Computed values

* Ra2YSbO6 [Fm-3m]: r2SCAN meta-GGA static k value 18.4
* clausthalite (PbSe): r2SCAN+rVV10 static k value 199.1; vs experimental value: static permittivity 203 (rocksalt, 300 K)
* ordered Cd₀.₇₅Zn₀.₂₅S [#215], under an applied pressure of 4.5 GPa: DFT-LDA static k value 8.9
* Cd4S3Se [P3m1]: DFT (PBEsol) (remark: doubtful) static k value 10.6
* Ba₃V₂O₈ [#166]: r2SCAN meta-GGA static k value 19.4; vs experimental value: static permittivity 15.6 (polycrystal, microwave dielectric measurement)
* NaInI4 [Pmn21]: r2SCAN+rVV10 static k value 6.6
* antifluorite Li₂Te [#225]: RPBE+D3 static k value 8.4
* Hg₂SO₄ [#13]: r2SCAN+D4 static k value 11.6
* Ga₂AlN₃ [#119], +3% [100]/[001] shear strain: DFT (PBEsol) static k value 9.7
* LuF3 [P-3m1], at 12 GPa: DFT (PBEsol) static k value 8.8; vs experimental value: LuF3 (Pnma) at ambient pressure: static permittivity 16.11 (along c, 295 K, polarized infrared reflectance)
* K₂SiF₆ [#164]: r2SCAN meta-GGA static k value 6.0
* SrLaGaO₄ [#107]: DFT (PBEsol) static k value 32.0; vs experimental value: SrLaGaO4 (alloy, I4/mmm): static permittivity 22 (microwave)